{"compound": "Zr2MnOs", "space_group": "Fm-3m", "method": "r²SCAN", "net spin moment [μB/atom]": 0.64}
{"compound": "RbNa2HoBr6", "space_group": "C2", "method": "r2SCAN+rVV10", "crystal density [g/cm³]": 3.57, "formation energy with respect to competing phases [meV/atom]": 21}
{"compound": "Th3Ni3Sb4", "space_group": "I-43d", "method": "r²SCAN", "cell volume per atom [Å^3/atom]": 22.2}
{"compound": "Ac2 Mn1 Ni1 O6", "space_group": "No. 225", "method": "PBE+U", "cell volume per atom [Å^3/atom]": 12.4}
{"compound": "Al1 Mo1 O4", "space_group": "No. 12", "method": "r²SCAN", "crystal density [g/cm³]": 5.26, "formation energy with respect to competing phases [meV/atom]": 0, "cohesive energy per atom [eV per atom]": 6.04}
{"compound": "Cl6 Fe1 Li1 Tl2", "space_group": "No. 127", "system": "transition: Néel", "method": "r2SCAN+U+rVV10 fit to orders, Monte Carlo", "Néel point from a spin-model fit to magnetic orders [K]": 225}
{"compound": "Br3 In1 Tl2", "space_group": "No. 63", "system": "gap: HSE06, wavelength: 490, thickness: 500", "method": "r2SCAN+rVV10", "calculated Kane energy E_P of the lowest direct interband transition [eV]": 2.25}
{"compound": "Hf3 Mn1 N3", "space_group": "No. 123", "system": "double counting: following, kelvin: 600", "method": "PBEsol+DMFT at 600 K", "magnetic-ion contribution to the states at the poorer edge of the DMFT gap (0 if there is no gap or a wide band sets it) [%]": 0.0}
{"compound": "I14 Mn1 W4", "space_group": "No. 8", "method": "r2SCAN+U+rVV10", "crystal density [g/cm³]": 5.98, "formation energy with respect to competing phases [meV/atom]": 93}
{"compound": "Cl3 Cs2 I3 Th1", "space_group": "No. 1", "method": "r²SCAN", "net spin moment [μB/atom]": 0.00}
{"compound": "Mo1 Ru3", "space_group": "No. 221", "method": "r²SCAN", "bulk resistivity at room temperature [micro-ohm cm]": 11.5}
{"compound": "fct CoPt", "method": "r²SCAN", "compression modulus [GPa]": 230}
{"compound": "Rh", "method": "PBEsol", "compression modulus [GPa]": 296, "expt.": "bulk modulus = 270.4 GPa (298 K, isothermal)"}
{"compound": "Ge1 P1 Pd2 Sr2", "space_group": "No. 187", "method": "the learned potential PET-MAD, at its own relaxed structure and not DFT's", "volume after relaxation with a machine learning potential [Å^3/atom]": 23.36, "formation energy from a machine learning potential at its own optimized geometries [eV per atom]": -0.947, "MLIP energy above competing phases (MLIP-relaxed structures) [meV/atom]": 16}
{"compound": "Ge2 Zr1", "space_group": "No. 63", "method": "isotropic Eliashberg theory in r2SCAN", "isotropic Eliashberg T_c (r2SCAN) [K]": 0.0, "expt.": "superconducting temperature = 0.3 K (oC12 (ZrSi2))"}
{"compound": "matlockite-type PbFBr", "method": "PBEsol", "G_Hill [GPa]": 18.84, "polycrystalline Young's modulus (Hill) [GPa]": 49.88, "single-crystal elastic constant C11 [GPa]": 80.38, "single-crystal elastic constant C12 [GPa]": 43.71, "single-crystal elastic constant C13 [GPa]": 38.82}
{"compound": "Li1 Te2 Y1", "space_group": "No. 164", "method": "HSE06", "calculated E_gap [eV]": 1.63}
{"compound": "As2 K1 Na1 O12 Te2", "space_group": "No. 147", "method": "r2SCAN+rVV10", "crystal density [g/cm³]": 4.60, "formation energy with respect to competing phases [meV/atom]": 0, "cohesive energy per atom [eV per atom]": 4.08}
{"compound": "Si4 V1 W1", "space_group": "No. 65", "method": "PET-OMat-S (machine-learned potential)", "remark": "without LO-TO splitting", "maximum zone-center phonon frequency (no LO-TO splitting) [1/cm]": 417}
{"compound": "Au1 Ge1 Sc1", "space_group": "No. 186", "system": "biaxially strained by -1% in the (0001) plane", "method": "PBEsol", "unit-cell edge length a [Å]": 4.267, "lattice constant c [Å]": 6.840, "crystal density [g/cm³]": 9.685, "average nearest-neighbor distance [Å]": 2.641, "minimum first-shell distance around Sc [Å]": 2.812, "d_max from Sc to its first coordination shell [Å]": 3.420, "expt.": "unstrained Au1 Ge1 Sc1 (P63mc): a = 4.308 Å (Guinier powder X-ray diffraction)"}
{"compound": "S in Al24Ga24N48", "method": "VASP (PBEsol, Makov-Payne)", "depth of the (+1/−1) charge-state transition level [eV]": -0.747, "photoionization energy [eV]": -0.180}
{"compound": "Cu1 H3 Rh1", "space_group": "No. 156", "method": "r²SCAN", "cell volume per atom [Å^3/atom]": 7.1}
{"compound": "Rh2 Te3", "space_group": "No. 148", "method": "PET-OMAD, quasi-harmonic to first order (on a structure that the potential relaxed and DFT didn't)", "MLIP-predicted CLTE at room temperature, averaged over the three axes [×10⁻⁶ K⁻¹]": 10.4, "a-axis CTE at room temperature (MLIP) [×10⁻⁶ K⁻¹]": -4.1, "linear thermal expansivity parallel to b at room temperature (machine-learned force field) [×10⁻⁶ K⁻¹]": -4.1, "thermal expansion coefficient along the c axis at room temperature from a machine-learned potential [×10⁻⁶ K⁻¹]": 39.3}
{"compound": "Mg1 Sc1 Zr1", "space_group": "No. 99", "method": "r²SCAN", "formation enthalpy [eV per atom]": 0.00}